{"compound": "BAs:Be (N_Be = 10^19.6 cm⁻³, T_growth = 900 °C, anion share = 0.5)", "method": "VASP (PBEsol with hybrid band edges)", "log10 of the free hole concentration p in cm⁻³": 19.60, "acceptor level E_A [eV]": 0.0474, "log₁₀ solid solubility (cm⁻³)": 19.22, "chemical-potential supersaturation [eV]": 0.182}
{"compound": "rhombohedral ordered Ge₀.₂₅Si₀.₇₅", "space_group": "R3m, #160", "method": "DFT (PBEsol)", "remark": "without LO-TO splitting", "highest Γ-point phonon frequency [cm⁻¹]": 491, "measured": "Ge0.25Si0.75 (diamond-type random alloy, Fd-3m): highest zone-centre phonon = 502 cm⁻¹ (film, 300 K, Raman scattering)"}